{"compound": "strontium ruthenium gallium nitride (Sr2RuGaN)", "space_group": "P4/mmm", "system": "neutral N-on-Ga antisite (N_{Ga}), 30-site supercell", "method": "GGA-PBEsol", "density of states within about 0.4 eV of the Fermi energy [states/eV per atom]": 0.520}
{"compound": "magnesium ferrite", "space_group": "P2/c", "method": "HSE", "calculated min. direct gap [eV]": 3.39}
{"compound": "intermetallic NbMoRhIr", "space_group": "Pmmm", "method": "r²SCAN", "magnitude of C_Q(Mo) [MHz]": 0.715, "V_zz(Rh) [×10²¹ V/m²]": 2.54, "electric field gradient asymmetry η at the rhodium nucleus": 0.58}
{"compound": "intermetallic Rb3Au3Bi2", "space_group": "R-3m", "method": "r²SCAN+rVV10", "crystallographic density D_x [g cm⁻³]": 7.95, "energy above the convex hull of competing phases [meV per atom]": -18, "cohesive energy [eV/atom]": 2.79}
{"compound": "AlTe", "space_group": "P63/mmc", "method": "optB86b-vdW", "magnetization M [μB per atom]": 0.0}
{"compound": "Ag2HgGeS4", "space_group": "Pc", "method": "r²SCAN", "frequency ω of the strongest infrared-active mode [1/cm]": 371, "maximum IR mode intensity [km/mol]": 343, "sum of infrared (IR) band intensities [km/mol]": 2186, "highest polar LO phonon frequency [1/cm]": 392}
{"compound": "Mn2RhTe2", "space_group": "P-4m2", "method": "r²SCAN", "crystallographic density D_x [g cm⁻³]": 7.13, "cohesive energy [eV/atom]": 3.73, "DOS at E_F [per eV per atom]": 0.304}
{"compound": "strontium gold indium germanide (Sr2Au4InGe3)", "space_group": "P-4m2", "method": "r²SCAN", "average QTAIM charge of Sr [e]": 1.45, "average QTAIM charge of Au [e]": -0.88, "average QTAIM charge of In [e]": 0.48, "average QTAIM charge of Ge [e]": 0.05}
{"compound": "BiMnIrO6", "space_group": "P42nm", "system": "at 300 K", "method": "r²SCAN+U", "median heat-carrier MFP [nm]": 13, "median group velocity v_g of the heat carriers [km/s]": 2.3, "κ-weighted median phonon relaxation time [ps]": 5.8}
{"compound": "TaNb2WTe8", "space_group": "Imm2", "method": "r²SCAN+rVV10", "ΔH_f [eV/atom]": -0.4}
{"compound": "YSi3", "space_group": "Pm-3m", "method": "GGA-PBEsol", "density of states within about 0.4 eV of the Fermi energy [states/eV per atom]": 0.424, "Voigt–Reuss–Hill shear modulus [GPa]": 54.87, "Hill Young's modulus E_H [GPa]": 137.6, "VRH Poisson's ratio": 0.254, "longitudinal wave speed c_L in a polycrystal [km/s]": 6.292, "S-wave velocity of the polycrystalline material [km/s]": 3.615}
{"compound": "MgZn3SSe3", "space_group": "P3m1", "method": "r²SCAN", "average volume per atom [A^3/atom]": 23}
{"compound": "CaSc2Au4In", "space_group": "R-3m", "method": "r²SCAN", "real part of the relative permittivity at 633 nm": -5.7, "Im(ε) at 633 nm": 16}
{"compound": "potassium cadmium bromide (K3CdBr5)", "space_group": "I4/mcm", "method": "r²SCAN+SOC", "hole-band spin splitting [meV]": 0.00, "valence-band spin-splitting coefficient α [eV Å]": 0.00, "CB spin splitting [meV]": 0.00, "coefficient α of the linear-in-k spin splitting in the conduction band [eV Å]": 0.00}
{"compound": "PtSSe", "space_group": "R-3m", "system": "isolated sheet, N = 2 layers", "method": "r²SCAN+D3(BJ)", "cleavage energy [J/m²]": 0.5}
{"compound": "barium yttrium indium oxide (Ba2YInO5)", "space_group": "Cmc2_1", "system": "600 K", "method": "r²SCAN", "median phonon group velocity (heat-carrying modes, minimum-κ direction) [km/s]": 1.7, "median τ_ph (heat carriers, lowest-κ direction) [ps]": 4.3}
{"compound": "intermetallic FePt2Hg", "space_group": "P4/mmm", "method": "GGA-PBEsol", "density of states within about 0.2 eV of the Fermi energy [states/eV per atom]": 0.593, "avg. Fermi velocity v_F [10⁵ m/s]": 5.048, "spin polarisation near the Fermi level [%]": -47.42, "Voigt–Reuss–Hill shear modulus [GPa]": 55.55, "Hill Young's modulus E_H [GPa]": 152.0, "elastic tensor component C11 [GPa]": 304.0}
{"compound": "Rb2SeCl6", "space_group": "Fm-3m", "method": "Boltzmann equation in r²SCAN", "mean relative phonon linewidth at 300 K (r2SCAN) [%]": 11.2}
{"compound": "Pm-3m MgAg(100) on Fm-3m CaS(100)", "method": "r²SCAN+rVV10 with HSE06 band edges", "remark": "this method failed a lab check: a barrier's change between two metals on one substrate", "Schottky barrier height for electrons [eV]": 0.97, "Schottky barrier height for holes [eV]": 2.42}
{"compound": "intermetallic Zr2IrAu2Zn", "space_group": "Amm2", "system": "(010)-oriented surface", "method": "DFT-LDA", "surface formation energy [J/m²]": 1.4}
{"compound": "Ag3AuRu2(SO4)6", "space_group": "P-1", "method": "r²SCAN", "ΔH_f [eV/atom]": -1.1}
{"compound": "calcium lanthanum aluminum oxide (CaLaAl3O7)", "space_group": "Cmm2", "method": "r²SCAN", "mean on-site interatomic force constant (IFC) for Ca [N/m]": 99, "mean on-site interatomic force constant (IFC) for La [N/m]": 187, "mean on-site interatomic force constant (IFC) for Al [N/m]": 481, "mean on-site interatomic force constant (IFC) for O [N/m]": 256}
{"compound": "indium gallium phosphide (In3GaP4)", "space_group": "P-43m", "method": "GW (G0W0 from r²SCAN)", "calculated min. direct gap [eV]": 1.61, "Z(VBM)": 0.76, "Z(CBM)": 0.78, "bandgap calculated with spin–orbit coupling (SOC) [eV]": 1.58, "calculated min. direct gap (incl. SOC) [eV]": 1.58, "expt.": "In0.75Ga0.25P (P63mc): band gap = 1.6 eV (nanostructure, 10 K, photoluminescence assigned to band-to-band emission)"}
{"compound": "CrSbO4", "space_group": "Cmmm", "method": "r²SCAN+U", "F_vib(50 K) [meV per atom]": 79, "F_vib(100 K) [meV per atom]": 78, "F_vib(200 K) [meV per atom]": 72, "F_vib(298 K) [meV per atom]": 60, "F_vib(600 K) [meV per atom]": -11, "F_vib(1000 K) [meV per atom]": -159}
{"compound": "NaHClBr", "space_group": "Cm", "method": "PBEsol+D3(BJ)", "reciprocal of the direction-averaged inverse hole effective mass [m_0]": 1.819}
{"compound": "NaV(NH3)O3", "space_group": "P6_3", "method": "r²SCAN", "V_zz(N) [×10²¹ V/m²]": -3.17, "electric field gradient asymmetry η at the nitrogen nucleus": 0.00, "magnitude of C_Q(N) [MHz]": 1.57, "maximum nitrogen nuclear quadrupole resonance (NQR) frequency [MHz]": 1.18, "V_zz(H) [×10²¹ V/m²]": 2.91, "electric field gradient asymmetry η at the hydrogen nucleus": 0.06}
{"compound": "Mn3ZnS2Te2", "space_group": "R3m", "method": "r²SCAN", "remark": "not the ground state", "ΔH_f [eV/atom]": -0.8}
{"compound": "intermetallic AgIn3Ga", "space_group": "Cmce", "method": "r²SCAN", "ΔH_f [eV/atom]": 0.0}
{"compound": "Tl2ZnSiTe4", "space_group": "I-42m", "method": "r²SCAN+rVV10", "calculated band gap E_g [eV]": 0.8}
{"compound": "intermetallic NbAuAl", "space_group": "P-6m2", "system": "Ge at the Al position (Ge_{Al}), 1 of 12 replaced", "method": "DFT-LDA", "density of states within about 0.4 eV of the Fermi energy [states/eV per atom]": 0.663}
{"compound": "Ti3PS3", "space_group": "I4132", "method": "r²SCAN", "Pugh ratio (K/G)": 1.39, "longitudinal wave speed c_L [km/s]": 6.79, "shear-wave speed c_s [km/s]": 4.11, "mean sound speed [km/s]": 4.55, "Debye temperature [K]": 525, "amorphous limit of the lattice thermal conductivity [W m⁻¹ K⁻¹]": 1.3}
{"compound": "Fr2MgFe(CN)6", "space_group": "Fm-3m", "method": "r²SCAN", "E_above_hull [meV per atom]": 0.0, "crystallographic density D_x [g cm⁻³]": 4.02, "energy of formation including the spin-orbit interaction [eV/atom]": -0.398}